Simulation summary

| Crystal | Symmetry | Functional | Volume [Å³ per atom] | experiment |
|---|---|---|---|---|
| CdI2-type tin diselenide | - | HSE06+D3 | 26.6 | volume 25.74 Å³/atom (diffraction) |
| Cs2Ca2BiAs | P4mm, no. 99 | r2SCAN+rVV10 | 40.2 | - |
| Tl2PmP2S7 | C2/m, no. 12 | r2SCAN+rVV10 | 24.9 | - |
| ZrVCu2Sn4 | P4mm | DFT-HSE06 | 18.8 | - |